Ag5Al in C2/m / PBEsol / volume 16.4 Å3/atom
Ga7AlS8 in P3m1, [11-20] axis strained uniaxially by -0.5% / r²SCAN+rVV10 / volume 21.5 Å3/atom
YZrIr in P-62m / r²SCAN / volume 22.2 Å3/atom
LaGaGe2 in P-3m1 / r²SCAN / volume 23.2 Å3/atom
Rb7TeCl5 in Cmcm / r²SCAN+rVV10 / volume 38.1 Å3/atom
V6FeIr in Pm-3 / r²SCAN / volume 13.0 Å3/atom
BaIrAs in P213 / r²SCAN+rVV10 / volume 24.7 Å3/atom
Cd3MgS3Te in R3m / r²SCAN+rVV10 / volume 26.6 Å3/atom
FeAg3F7 in Cmmm / PET-OMat-S (machine-learned potential) / volume 14.9 Å3/atom
TiSe2 in Pbcn / MACE-MPA-0 (machine-learned potential) / volume 22.4 Å3/atom; vs measured: TiSe2 (P-3m1): volume 21.80 Å³/atom (diffraction)
Cu2Ga2SeS3 in C2 / PBEsol / volume 19.0 Å3/atom
GaBi in P4/nmm / r²SCAN+rVV10 / volume 27.7 Å3/atom